Calculated properties

Crystal & Symmetry & System & Functional & Remark & Highest phonon wavenumber at q = 0 (without LO–TO splitting) [cm-1] & expt. \\
\hline
Zr$_3$MnO & Pm-3m & - & MACE-MPA-0 (machine-learned potential) & without LO-TO splitting & 377 & - \\
Nb$_2$Cr$_3$Mo & R-3m & biaxial ε$_∥$ = -1%, (0001) plane & HSE06 hybrid DFT & without LO-TO splitting & 403 & - \\
In$_2$B$_2$AsP$_3$ & P3m1 & - & HSE06 hybrid DFT & without LO-TO splitting & 855 & - \\
Ga$_5$N$_4$As & Imm2 & - & PET-OMat-S (machine-learned potential) & without LO-TO splitting & 615 & - \\
CdSe & Fm-3m & - & r2SCAN meta-GGA & has imaginary modes; without LO-TO splitting & 91 & CdSe (wurtzite, P63mc): zone-centre TO phonon = 172 cm⁻¹ (E1 (E perpendicular to c)) \\
Sr$_3$Be$_2$O$_5$ & P2$_1$/c & - & r2SCAN meta-GGA & without LO-TO splitting & 1026 & - \\
LaAsO$_4$ & I4$_1$/amd & - & HSE06 hybrid DFT & without LO-TO splitting & 872 & - \\
W$_8$NbMo & P-1 & biaxial ε$_∥$ = -4.5%, (001) plane & DFT (PBEsol) & without LO-TO splitting & 294 & - \\
MgSiO$_3$ & R32 & - & rigid-ion Morse (force field) & without LO-TO splitting & 914 & MgSiO3 (R-3): highest zone-centre phonon = 802 cm⁻¹ (powder, 293 K, Raman spectroscopy) \\
Mg$_3$PtAl$_3$Ge$_2$ & P-62m & - & HSE06 hybrid DFT & without LO-TO splitting & 342 & - \\
GaCu$_2$Ag & P4/mmm & - & r2SCAN meta-GGA & without LO-TO splitting & 212 & - \\
SrLaGe$_4$ & I-4m2 & - & DFT (PBEsol) & without LO-TO splitting & 254 & - \\